First-principles data

Within hybrid DFT (HSE06), wurtzite-derived Mg2SbN3 (space group Cmc21) is found to have a calculated energy gap of 2.7 eV.
delafossite CuInO2 (space group R-3m) (+2.4% shear strain between [11-20] and [1-100]) was studied in HISS, where its calculated energy gap equals 2.7 eV.
LiBa2CuSb2 (space group P-6m2) was studied in GW (G0W0 from HSE06), where its calculated energy gap equals 1.0 eV.
Within revM11, Pb$_{5}$HgSe$_{3}$Te$_{3}$ (space group P3m1) is found to have a calculated energy gap of 4.3 eV.
La$_{2}$AuAl (space group P4/mmm) was studied in DFT (r2SCAN), where its calculated energy gap equals 0.0 eV.
Within DFT (r2SCAN), BaTa2O3(PO4)2 (space group R-3m) is found to have a calculated energy gap of 3.3 eV.
Within hybrid DFT (HSE06), rock-salt ScAs (space group Fm-3m) is found to have a calculated energy gap of 0.0 eV. Experiment gives it a band gap of 0 eV (metallic, no gap).
Within SG4, CaMg$_{2}$Sb$_{2}$ (space group P-3m1) is found to have a calculated energy gap of 0.6 eV.